Within PBEsol, Y3InAg2 (space group P-3m1) is found to have an αV/3 (300 K) of 13.92 10⁻⁶/K, a mean Gruneisen parameter ⟨γ⟩ (300 K) of 1.703, a constant-pressure heat capacity at 300 K of 152.88 J/(mol K) and a S_298.15 of 277.44 J/(mol K).
B2 PdAl was studied in PET-OMAD-S (machine-learned potential), where its αV/3 (300 K) equals 14.62 10⁻⁶/K, its mean Gruneisen parameter ⟨γ⟩ (300 K) equals 2.467, its constant-pressure heat capacity at 300 K equals 47.80 J/(mol K) and its S_298.15 equals 65.16 J/(mol K).
Mg3CdSe4 (space group Cm) was studied in PET-OMAD-S (machine-learned potential), where its αV/3 (300 K) equals 3.611 10⁻⁶/K, its mean Gruneisen parameter ⟨γ⟩ (300 K) equals 0.345, its constant-pressure heat capacity at 300 K equals 186.96 J/(mol K) and its S_298.15 equals 297.76 J/(mol K).
Within r2SCAN, Lu4O (space group Pm-3m) is found to have an αV/3 (300 K) of 16.19 10⁻⁶/K, a mean Gruneisen parameter ⟨γ⟩ (300 K) of 1.872, a constant-pressure heat capacity at 300 K of 127.55 J/(mol K) and a S_298.15 of 216.25 J/(mol K).
MnFe (space group P4/mmm) was studied in r2SCAN, where its αV/3 (300 K) equals 9.433 10⁻⁶/K, its mean Gruneisen parameter ⟨γ⟩ (300 K) equals 2.270, its constant-pressure heat capacity at 300 K equals 48.88 J/(mol K) and its S_298.15 equals 55.82 J/(mol K).
In the lab, BeTe (F-43m) shows a linear thermal expansion coefficient of 7.66 10⁻⁶/K (300 K, handbook value). Within r2SCAN, wurtzite BeTe is found to have an αV/3 (300 K) of 7.789 10⁻⁶/K, a mean Gruneisen parameter ⟨γ⟩ (300 K) of 0.917, a constant-pressure heat capacity at 300 K of 41.72 J/(mol K) and a S_298.15 of 52.68 J/(mol K).
Measurements on CaMoO4 (I41/a) find a linear thermal expansion coefficient of 15.9 10⁻⁶/K (scheelite, polycrystal, 298 to 1123 K, dilatometry), a Grüneisen parameter of 0.884 (293 K, Hill average from single-crystal elastic constants), a heat capacity of 114.3 J/(mol K) (single crystal, 298 K) and a standard entropy of 122.6 J/(mol K) (298.15 K, evaluated compilation). Within PBEsol, powellite (CaMoO4) is found to have an αV/3 (300 K) of 12.46 10⁻⁶/K, a mean Gruneisen parameter ⟨γ⟩ (300 K) of 1.244, a constant-pressure heat capacity at 300 K of 115.08 J/(mol K) and a S_298.15 of 123.06 J/(mol K).
ordered In0.5Ga0.5VO4 (space group C2/m) was studied in PET-OMAD-S (machine-learned potential), where its αV/3 (300 K) equals 4.130 10⁻⁶/K, its mean Gruneisen parameter ⟨γ⟩ (300 K) equals 0.436, its constant-pressure heat capacity at 300 K equals 110.76 J/(mol K) and its S_298.15 equals 112.14 J/(mol K).